What is the electron affinity of tantalum? It is 0.33 eV. The electron affinity of antimony is 1.05 eV. The measured electron affinity of thorium is 0.61 eV. The electron affinity of radon is not positive, as its atom forms no stable anion. The electron affinity of the phosphorus atom is 0.75 eV. In the gas phase, tungsten has an electron affinity of 0.82 eV as a free atom. What is the electron affinity of fluorine? It is 3.40 eV. Xenon has no positive electron affinity: its atomic anion is unbound. For iridium, the electron affinity is 1.56 eV. What is the electron affinity of hydrogen? It is 0.75 eV.